1. Sn3S (space group Pmm2), (001) in-plane biaxial strain of +3%: PBEsol average volume per atom 26.8 Å^3/atom
2. Sc3GaAlN5 (space group R3m): PET-OMat-S (machine-learned potential) average volume per atom 13.3 Å^3/atom
3. Sc4CuC2 (space group Cmcm): r²SCAN average volume per atom 16.1 Å^3/atom
4. W2TiS5Te (space group Cm), (001) in-plane biaxial strain of +1%: GFN1-xTB (tight binding) (remark: doubtful: it relaxed to a cell whose proportions differ from the given one's by over 8%) average volume per atom 17.4 Å^3/atom
5. NbPd3Zn2 (space group P4/mmm): r²SCAN average volume per atom 14.6 Å^3/atom
6. BaCuF6 (space group R-3m): r²SCAN average volume per atom 13.8 Å^3/atom
7. CuCrZrS4 (space group P2): r²SCAN average volume per atom 18.7 Å^3/atom
8. chalcopyrite CuGaS2 (space group I-42d): PBEsol average volume per atom 18.3 Å^3/atom; vs expt.: volume 18.75 Å³/atom (diffraction)
9. CoNi2 (space group Cmcm): r²SCAN average volume per atom 10.6 Å^3/atom
10. ZrTa7 (space group P4/mmm): GAM average volume per atom 18.9 Å^3/atom
11. Ni2Cu2Al3 (space group I4mm): r²SCAN average volume per atom 12.1 Å^3/atom
12. Na3Sc2IrO6 (space group C2/m): r²SCAN average volume per atom 11.3 Å^3/atom
13. LaCu5F8 (space group I-4m2): PET-MAD-S 1.6 (machine-learned potential) average volume per atom 15.4 Å^3/atom
14. Sr5Si3 (space group I4/mcm): r²SCAN average volume per atom 32.3 Å^3/atom; vs expt.: volume 32.17 Å³/atom (298 K, diffraction)
15. YCuSnSe3 (space group P2_1/m): r²SCAN average volume per atom 24.6 Å^3/atom
16. Tm2In (space group P6_3/mmc): r²SCAN average volume per atom 26.6 Å^3/atom; vs expt.: volume 26.58 Å³/atom (diffraction)
17. Ti4NbIr3 (space group Pmmm): r²SCAN average volume per atom 15.2 Å^3/atom
18. BaScAgS2Se (space group Cmcm), pressure: 2 GPa: PET-OMAD-S (machine-learned potential) average volume per atom 22.3 Å^3/atom
19. Mg6Pd5Sb (space group Immm): r²SCAN average volume per atom 16.8 Å^3/atom
20. Sc4C2F (space group R-3m): r²SCAN average volume per atom 15.0 Å^3/atom
21. Ru2Ir3Co (space group Amm2), under uniaxial strain of -1% in the [100] direction: PBEsol average volume per atom 13.2 Å^3/atom
22. Mo3SeCl7 (space group Cm): r2SCAN+U+rVV10 average volume per atom 23.1 Å^3/atom
23. Ti5Ge2Si3 (space group P2/m), pressure: 4.5 GPa: PET-OMat-S (machine-learned potential) average volume per atom 14.5 Å^3/atom
24. SrEu(CN2)Cl2 (space group Cm): r²SCAN average volume per atom 20.9 Å^3/atom
25. Sr2LuIn3O8 (space group R-3m): r²SCAN average volume per atom 15.4 Å^3/atom
26. TaWN2 (space group P-6): LDA average volume per atom 10.9 Å^3/atom
27. 1T-TiS2: HSE06+D3(BJ) average volume per atom 17.9 Å^3/atom; vs expt.: volume 18.96 Å³/atom (diffraction)
28. TiSn3SSe7 (space group P3m1): rVV10 average volume per atom 25.6 Å^3/atom
29. CaHgNi4 (space group F-43m): LDA average volume per atom 13.4 Å^3/atom
30. Hf3TiZn2 (space group P4mm): r²SCAN average volume per atom 18.7 Å^3/atom
31. NaSr2Nb3O10 (space group P4/mmm): SevenNet-l3i5 (machine-learned potential) average volume per atom 15.1 Å^3/atom
32. HfPt3Zn2 (space group P4/mmm): r2SCAN-L (remark: doubtful: it relaxed to a cell whose proportions differ from the given one's by over 8%) average volume per atom 15.8 Å^3/atom